Q: What does PBEsol+DMFT give for LaScMn6Rh6P8 (space group P-6m2)?
A: The electronic heat capacity coefficient is 83.64 mJ/(mol K²).

Q: What does r2SCAN+rVV10 give for ZrTiGe2Te2 (space group P4mm)?
A: The hull distance is 9 meV/atom, the cohesive energy Ec is 4.78 eV per atom, the D(EF) is 0.22 per eV per atom, the unrenormalized Sommerfeld coefficient γ0 is 3.12 mJ/(mol K²), the crystal density is 6.83 g/cm^3 and the formation energy per atom including spin-orbit coupling is -0.770 eV per atom.

Task: estimate the r2SCAN result for amorphous Fe39Co31B20Al10 (remark: a learned potential made the glass).
Answer: vibrational contribution to the entropy at 300 K 2.86 k_B per atom and ZPVE 51.3 meV/atom

Q: What does r2SCAN+rVV10 give for SrLa5As6 (space group C2/m)?
A: The hull distance is 46 meV/atom, the cohesive energy Ec is 5.15 eV per atom, the D(EF) is 0.57 per eV per atom, the unrenormalized Sommerfeld coefficient γ0 is 16.2 mJ/(mol K²) and the crystal density is 5.74 g/cm^3.

Task: estimate the r2SCAN+U result for FrTi3F9 (space group C2/m).
Answer: hull distance 0.0 meV/atom, D(EF) 0.23 per eV per atom, unrenormalized Sommerfeld coefficient γ0 7.2 mJ/(mol K²), crystal density 4.35 g/cm^3 and formation energy per atom including spin-orbit coupling -3.538 eV per atom

Task: estimate the r2SCAN result for MnRh4CuIn2 (space group P4/mmm).
Answer: hull distance 30 meV/atom, cohesive energy Ec 4.59 eV per atom, D(EF) 0.57 per eV per atom, unrenormalized Sommerfeld coefficient γ0 10.64 mJ/(mol K²) and crystal density 10.56 g/cm^3

Task: estimate the r2SCAN, quasi-harmonic to first order, at constant pressure, with the electrons' part, if any result for AlNbO3 (space group C2/m).
Answer: CP (r²SCAN, T = 300 K) 87.0 J/(mol K)

Q: What does r2SCAN give for La2CuZn3Ga4 (space group P-4m2)?
A: The hull distance is 22 meV/atom, the cohesive energy Ec is 3.30 eV per atom, the D(EF) is 0.34 per eV per atom, the unrenormalized Sommerfeld coefficient γ0 is 8.1 mJ/(mol K²) and the crystal density is 7.06 g/cm^3.

Task: estimate the PBEsol+DMFT result for La2NiSb (space group Amm2) (on the lattice of Sc2NiSb).
Answer: electronic heat capacity coefficient 7.576 mJ/(mol K²)

Task: estimate the r2SCAN result for Sc2Co3Al (space group R-3m).
Answer: hull distance 13 meV/atom, cohesive energy Ec 4.67 eV per atom, D(EF) 0.59 per eV per atom, unrenormalized Sommerfeld coefficient γ0 8.40 mJ/(mol K²) and crystal density 5.55 g/cm^3

Task: estimate the r2SCAN result for Na3SnSi3O9F (space group C2/m).
Answer: heat capacity Cv at 50 K 46 J/(mol K), heat capacity Cv at 100 K 126 J/(mol K), heat capacity Cv at 200 K 235 J/(mol K), heat capacity Cv at 298 K 296 J/(mol K), heat capacity Cv at 600 K 376 J/(mol K) and heat capacity Cv at 1000 K 405 J/(mol K)

Q: What does r2SCAN give for La2FeZn2Ge4 (space group I4/mmm)?
A: The hull distance is 114 meV/atom, the cohesive energy Ec is 3.90 eV per atom, the D(EF) is 0.34 per eV per atom, the unrenormalized Sommerfeld coefficient γ0 is 7.20 mJ/(mol K²) and the crystal density is 7.00 g/cm^3.

Task: estimate the r2SCAN result for HfPd2Au (space group P4/mmm).
Answer: hull distance 88 meV/atom, cohesive energy Ec 5.17 eV per atom, D(EF) 0.31 per eV per atom, unrenormalized Sommerfeld coefficient γ0 2.92 mJ/(mol K²), crystal density 14.41 g/cm^3 and formation energy per atom including spin-orbit coupling -0.680 eV per atom

Q: What does PBEsol+DMFT give for LaFeCuAl5 (space group Imm2)?
A: The electronic heat capacity coefficient is 12.840 mJ/(mol K²).

Task: estimate the PBEsol+DMFT result for Hf4FeCuP2 (space group Pm) (+3% uniaxial strain along [001], other dimensions held).
Answer: electronic heat capacity coefficient 13.760 mJ/(mol K²)

Task: estimate the r2SCAN result for Zr3Pd2PtGa3 (space group P-6).
Answer: hull distance 4 meV/atom, cohesive energy Ec 5.28 eV per atom, D(EF) 0.40 per eV per atom, unrenormalized Sommerfeld coefficient γ0 8.37 mJ/(mol K²), crystal density 9.42 g/cm^3 and formation energy per atom including spin-orbit coupling -0.899 eV per atom

Task: estimate the PBEsol+DMFT result for a (100)-oriented surface of ZrVSe4 (space group P2_1) (11.1 Å film) (remark: doubtful: the cells may differ in a second way, such as a distortion that only some of them made, so their differences needn't come from the stated change).
Answer: electronic heat capacity coefficient 17.592 mJ/(mol K²)

Task: estimate the r2SCAN result for Ni2In3:Pt,Pb (3 Pt_Ni per 8 Ni sites, 2 Pb_In per 12 In sites) (remark: it fails the test of stability).
Answer: volume change relative to the constituent elements -9.62 %, heat of formation (ΔH_form) -0.266 eV/atom and signed distance to the convex hull of competing phases (negative if stable) 0.095 eV/atom

Q: What does r2SCAN+rVV10 give for Ba2BiSb2 (space group P4/mbm)?
A: The hull distance is 54 meV/atom, the cohesive energy Ec is 3.49 eV per atom, the D(EF) is 0.59 per eV per atom, the unrenormalized Sommerfeld coefficient γ0 is 6.95 mJ/(mol K²), the crystal density is 6.64 g/cm^3 and the formation energy per atom including spin-orbit coupling is -0.973 eV per atom.

Task: estimate the PBEsol result for Te (space group P3121) (at 1.5 GPa).
Answer: lowest Γ-point phonon frequency excluding acoustic modes (imaginary reported as negative) 79.84 cm-1, directionally averaged linear coefficient of thermal expansion (CTE) at 300 K 10.88 10⁻⁶/K, linear thermal expansivity normal to the c-axis at 300 K 13.99 10⁻⁶/K, overall Grueneisen parameter (T = 300 K) 1.080, Cp at 300 K 24.75 J/(mol K) and S_298.15 47.76 J/(mol K)
In the lab, Te (P3121) at ambient pressure shows a linear thermal expansion coefficient of 27.5 10⁻⁶/K (in the basal plane, 273 to 373 K) and a heat capacity of 25.73 J/(mol K) (at 298 K). In the lab, Te (hexagonal, P3121) at ambient pressure shows a linear thermal expansion coefficient of 16.8 10⁻⁶/K (293 K). In the lab, Te (trigonal, P3121) at ambient pressure shows a Grüneisen parameter of 0.83 (298 K) and a standard entropy of 49.7 J/(mol K) (298 K).

Q: What does r2SCAN+rVV10 give for RbKHg2As2 (space group P-3m1)?
A: The hull distance is 0.0 meV/atom, the cohesive energy Ec is 2.01 eV per atom, the D(EF) is 0.03 per eV per atom, the unrenormalized Sommerfeld coefficient γ0 is 0.48 mJ/(mol K²), the crystal density is 6.20 g/cm^3 and the formation energy per atom including spin-orbit coupling is -0.472 eV per atom.

Q: What does r2SCAN give for TaNbC (space group Pnma)?
A: The hull distance is 17 meV/atom, the cohesive energy Ec is 7.96 eV per atom, the D(EF) is 0.19 per eV per atom, the unrenormalized Sommerfeld coefficient γ0 is 1.35 mJ/(mol K²), the crystal density is 11.35 g/cm^3 and the formation energy per atom including spin-orbit coupling is -0.632 eV per atom.

Q: What does r2SCAN give for PdAu3Bi4 (space group Pmm2)?
A: The hull distance is 36 meV/atom, the cohesive energy Ec is 3.00 eV per atom, the D(EF) is 0.48 per eV per atom, the unrenormalized Sommerfeld coefficient γ0 is 8.96 mJ/(mol K²), the crystal density is 13.45 g/cm^3 and the formation energy per atom including spin-orbit coupling is 0.004 eV per atom.

Task: estimate the r2SCAN+rVV10 result for La2BiS (space group R-3m).
Answer: hull distance 68 meV/atom, cohesive energy Ec 5.34 eV per atom, D(EF) 0.51 per eV per atom, unrenormalized Sommerfeld coefficient γ0 4.80 mJ/(mol K²), crystal density 7.06 g/cm^3 and formation energy per atom including spin-orbit coupling -1.813 eV per atom